First-principles data

## KNa2RhF6 [P2_1/c]
r²SCAN results
calculated least direct gap: 2.83 eV

## paraelectric SbSI [Pnma]
HSE06 results
calculated least direct gap: 2.39 eV
calculated band gap with spin-orbit coupling: 2.03 eV
calculated least direct gap with spin-orbit coupling: 2.16 eV
measured: smallest direct gap = 1.88 eV (paraelectric, along c, 298 K, E parallel to c, absorption edge), optical gap = 1.95 eV (paraelectric, 300 K, optical absorption edge)

## LiCu2F4 [P2_1/m]
HSE06 results
calculated least direct gap: 0.67 eV

## SrPb2PuO6 [C2/m]
HSE06 results
calculated least direct gap: 2.75 eV

## KAsSeS [Cc]
HSE06 results
calculated least direct gap: 2.27 eV
calculated band gap with spin-orbit coupling: 2.24 eV

## C21H15BrN2S [P-1]
HSE06 results
calculated least direct gap: 2.91 eV
calculated band gap with spin-orbit coupling: 2.85 eV

## MgHg3Te4 [I-42m]
HSE06 results
calculated least direct gap: 0.80 eV
calculated band gap with spin-orbit coupling: 0.50 eV
calculated least direct gap with spin-orbit coupling: 0.50 eV

## Tl2TeCl6 [Fm-3m]
HSE06 results
calculated least direct gap: 3.36 eV
calculated band gap with spin-orbit coupling: 2.99 eV
calculated least direct gap with spin-orbit coupling: 3.25 eV

## LiSr2Nb3O10 [I-4m2]
HSE06 results
calculated least direct gap: 3.47 eV
density: 4.82 g/cm³
energy above competing phases: 34 meV/atom

## Ruddlesden–Popper Ba3Hf2S7 [I4/mmm]
HSE06 results
calculated least direct gap: 1.82 eV
calculated band gap with spin-orbit coupling: 1.49 eV
calculated least direct gap with spin-orbit coupling: 1.72 eV

## Ba2SiSe3S [P2_1/m]
HSE06 results
calculated least direct gap: 3.38 eV
calculated band gap with spin-orbit coupling: 3.32 eV

## tungstenite (tungsten disulphide) [P6_3/mmc]
GW (G0W0 from r2SCAN) results
calculated least direct gap: 2.31 eV
quasiparticle weight at valence top: 0.76
quasiparticle weight at conduction bottom: 0.77
calculated band gap with spin-orbit coupling: 1.59 eV
calculated least direct gap with spin-orbit coupling: 2.05 eV
measured: smallest direct gap = 1.97 eV (roughly, as the A exciton's energy, at an unstated temperature, by spectroscopic ellipsometry, on exfoliated multilayer flakes), band gap = 1.49 eV (scanning tunnelling spectroscopy)

## MgTa2Rh3Sb3 [Cc]
HSE06 results
calculated least direct gap: 1.65 eV
calculated band gap with spin-orbit coupling: 1.46 eV
calculated least direct gap with spin-orbit coupling: 1.57 eV

## MgSi2C2 [R-3m]
HSE06 results
calculated least direct gap: 3.21 eV
density: 3.10 g/cm³
energy above competing phases: 109 meV/atom

## C17H16BrNO [P21]
r2SCAN+rVV10 results
calculated least direct gap: 2.60 eV

## Cs2Sr2NpO6 [C2/m]
HSE06 results
calculated least direct gap: 4.29 eV

## RbYVBr6 [P-31c]
r2SCAN+U+rVV10 results
calculated least direct gap: 3.17 eV

## cubic europium difluoride
r2SCANh results
calculated least direct gap: 1.40 eV

## AgAlBr2Cl2 [P1]
HSE06 results
calculated least direct gap: 4.92 eV
calculated band gap with spin-orbit coupling: 4.69 eV

## barium monoxide (BaO) [P6_3/m]
HSE06 results
calculated least direct gap: 2.62 eV
calculated band gap with spin-orbit coupling: 2.42 eV
measured: BaO (Fm-3m): band gap = 3.95 eV; BaO (NaCl type, Fm-3m): smallest direct gap = 3.98 eV (single crystal, 2 K, direct gap at X point)

## CuMg2GaS4 [I-42m]
HSE06 results
calculated least direct gap: 2.96 eV
calculated band gap with spin-orbit coupling: 2.94 eV

## Zr(O2)(SO4) [Pnma]
HSE06 results
calculated least direct gap: 4.17 eV
calculated band gap with spin-orbit coupling: 4.18 eV

## Ca3Y9Al18CrSiO48 [P1]
HSE06 results
calculated least direct gap: 1.86 eV

## K3InSb2 [Ibam]
HSE06 results
calculated least direct gap: 1.45 eV
calculated band gap with spin-orbit coupling: 1.24 eV
calculated least direct gap with spin-orbit coupling: 1.24 eV

## magnesium tantalate (MgTa2O6) [Pbcn]
HSE06 results
calculated least direct gap: 4.93 eV
calculated band gap with spin-orbit coupling: 4.88 eV
measured: MgTa2O6 (P42/mnm): optical gap = 4.28 eV (at an unstated temperature, from the absorption edge in transmission, on a single crystal)

## CaSnSiO5 [C2/c]
B3LYP results
calculated least direct gap: 5.49 eV

## Fr2OsO2F4 [C2/m]
HSE06 results
calculated least direct gap: 3.16 eV
calculated band gap with spin-orbit coupling: 3.13 eV
calculated least direct gap with spin-orbit coupling: 3.15 eV

## CdBe5Se6 [P-4m2]
HSE06 results
calculated least direct gap: 2.47 eV
calculated band gap with spin-orbit coupling: 2.38 eV
density: 4.66 g/cm³
energy above competing phases: 45 meV/atom

## Th3P4-type Th3As4
HSE06 results
calculated least direct gap: 0.74 eV
measured: band gap = 0.39 eV (experimental value quoted from Schoenes et al.)

## Mg4Te3Se [P-4m2]
GW (G0W0 from r2SCAN) results
calculated least direct gap: 3.94 eV
quasiparticle weight at valence top: 0.79
quasiparticle weight at conduction bottom: 0.82
calculated band gap with spin-orbit coupling: 3.69 eV
calculated least direct gap with spin-orbit coupling: 3.69 eV

## Cu2NiO4 [C2/c]
HSE06 results
calculated least direct gap: 1.57 eV

## CuAlSnS4 [Imma]
HSE06 results
calculated least direct gap: 1.52 eV
calculated band gap with spin-orbit coupling: 1.46 eV
calculated least direct gap with spin-orbit coupling: 1.52 eV